With DFT (r2SCAN), we obtain for FHSr<sub>2</sub>Te (space group I-4m2, tetragonal) an in-plane (ab) hole effective mass of 0.44 mₑ. With DFT (r2SCAN), we obtain for BaBiO<sub>4</sub>Sr (space group I4mm, tetragonal) a V<sub>zz</sub> at the Ba nucleus of -10.8 ×10²¹ V/m², a Ba-site field-gradient asymmetry parameter of 0.00, a modulus of the barium nuclear quadrupole coupling e²Qq/h of 61.5 MHz, a highest Ba NQR frequency of 30.8 MHz, a V<sub>zz</sub> at the Sr nucleus of -7.08 ×10²¹ V/m² and a Sr-site field-gradient asymmetry parameter of 0.00. Calculations on Ba<sub>2</sub>Cr<sub>7</sub>Ga<sub>2</sub>O<sub>22</sub>Sn<sub>2</sub>Zn<sub>2</sub> (space group P-3m1, trigonal) with r2SCAN+U yield a first-neighbor distance r(Ga–O) of 1.83 Å, a first-neighbor distance r(Cr–O) of 1.95 Å, a first-neighbor distance r(Zn–O) of 1.96 Å, a first-neighbor distance r(Sn–O) of 2.07 Å and a first-neighbor distance r(Ba–O) of 2.90 Å. With DFT (PBEsol), we obtain for Al3SiCP2N (space group P1) a V/N of 14.8 Å³/atom. Calculations on O<sub>6</sub>Rb<sub>2</sub>SnY<sub>2</sub> (space group C2/m, monoclinic) with hybrid DFT (HSE06) yield a calculated band gap of 4.73 eV. With DFT (r2SCAN), we obtain for GaNZr<sub>2</sub> (space group R3m, rhombohedral) a ⟨ε<sub>2</sub>^inter⟩ (800–2500 nm) of 25. With DFT (r2SCAN), we obtain for AmF<sub>8</sub>K<sub>3</sub> (space group I4/mmm, tetragonal) an Am spin moment magnitude (with SOC) of 3.58 μ_B and a total spin moment M<sub>spin</sub> with spin–orbit coupling (SOC) of 3.83 μB per formula unit. With DFT (r2SCAN), we obtain for In7Te (space group Fm-3m) (+0.75% uniaxial strain along [110]) (remark: doubtful: the k-mesh, or the interpolation on it, may be too coarse) a ρ<sub>calc</sub> of 6.942 g/cm3, a mean nearest-neighbour (NN) spacing of 3.395 Å, a shortest In–neighbor distance in the first coordination shell of 3.395 Å, a maximum first-shell bond length around indium of 3.426 Å and a mean ε<sub>trans</sub> of -0.280 %. With r2SCAN with HSE06 band edges, we obtain for Se on Zn's site in Zn4Se3S (space group R3m) (site 3a at 0 0 0) (remark: further charges may be stable) an ε(+2/+1) − E<sub>v</sub> of 0.17 eV, an E<sub>c</sub> − ε(+2/+1) of 2.31 eV, an ε(+1/0) − E<sub>v</sub> of 0.55 eV, an E<sub>c</sub> − ε(+1/0) of 1.92 eV, an ε(0/-2) − E<sub>v</sub> of 1.69 eV and an E<sub>c</sub> − ε(0/-2) of 0.78 eV. Calculations on InLi (space group Fd-3m, cubic) with DFT (r2SCAN) yield a K<sub>0</sub> of 40 GPa. In the lab, it shows a bulk modulus of 47 GPa. Calculations on AlGaN<sub>2</sub>(0001) with a Tl overlayer with DFT (r2SCAN) yield a specific interfacial energy of 1.61 J m-2. With DFT (r2SCAN), we obtain for AlCaIr<sub>2</sub>La (space group Imm2, orthorhombic) a resistivity × MFP, worst axis of 33.5 ×10⁻¹⁶ Ω m². With DFT (r2SCAN), we obtain for Mg<sub>5</sub>Pd (space group P4/mmm, tetragonal) an average Mg Bader charge of 0.52 e and an average Pd Bader charge of -2.59 e. Calculations on FrO<sub>2</sub>Sc (space group Pna2<sub>1</sub>, orthorhombic) with DFT (r2SCAN) yield an average Fr Bader charge of 0.83 e, an average Sc Bader charge of 2.00 e and an average O Bader charge of -1.41 e. Calculations on AuIn<sub>5</sub>Pd<sub>6</sub> (space group Immm, orthorhombic) with DFT (r2SCAN) yield an average Pd Bader charge of -0.51 e, an average Au Bader charge of -0.39 e and an average In Bader charge of 0.69 e. With r2SCAN+rVV10, we obtain for a Ba(110) coating on ZrC(110) (rock salt type) an interface distance d<sub>int</sub> of 2.17 Å. Calculations on CoPd<sub>2</sub>Sn<sub>4</sub> (space group R-3m, rhombohedral) with DFT (r2SCAN) yield a K<sub>0</sub> of 94 GPa. With DFT (r2SCAN), we obtain for Ca2Ru5Ga9 (space group I4/mmm) a V/N of 15.8 Å³/atom. With r2SCAN with HSE06 band edges, we obtain for a F<sub>O</sub> center in Ga<sub>4</sub>O<sub>9</sub>Sr<sub>3</sub> (space group P-1, triclinic) (Wyckoff position 2i (0.29, 0.24, 0.2), at the chemical potential limit that most favours the defect) a formation energy (charge +1, Fermi level at VBM) of -2.42 eV and a formation energy (charge -1, Fermi level at VBM) of 5.15 eV. Calculations on Ac2RhBr (space group R-3m) with r2SCAN+rVV10 yield a resistivity × MFP, worst axis of 435 ×10⁻¹⁶ Ω m². Calculations on Zn<sub>4</sub>CsAs<sub>3</sub> (space group P4/mmm) with DFT (r2SCAN) yield a V/N of 23.3 Å³/atom. In experiments on it, the volume is 23.08 Å³/atom (200 K, diffraction). With r2SCAN+DMFT at 600 K with a fixed double counting, paramagnetic, we obtain for BaCo<sub>2</sub>Ge<sub>2</sub> (space group I4/mmm, tetragonal) (double counting: fixed, bands: r2scan, kelvin: 600) a gap in the paramagnetic DMFT spectral function of 0.0 eV, a mass enhancement m*/m from DFT+DMFT of 1.23, a Sommerfeld constant per formula unit calculated within DMFT of 4.5 mJ/(mol K²), a largest long-lived local moment along one axis in paramagnetic DMFT of 0.08 μ_B and a maximum instantaneous local moment along a single axis (DMFT) of 1.39 μ_B. With r2SCAN with HSE06 band edges, we obtain for P on Si's site in CaMgSi2O6 (space group C2/c) (in the growth that favours it most) a formation energy (charge +1, Fermi level at VBM) of -2.97 eV, a formation energy (charge 0, Fermi level at VBM) of 2.25 eV and a formation energy (charge -1, Fermi level at VBM) of 5.71 eV. Calculations on KSbSn (space group P6<sub>3</sub>mc, hexagonal) with DFT (r2SCAN) yield a modulus of rigidity (G) of 15 GPa and a modulus of elasticity in tension of 38 GPa.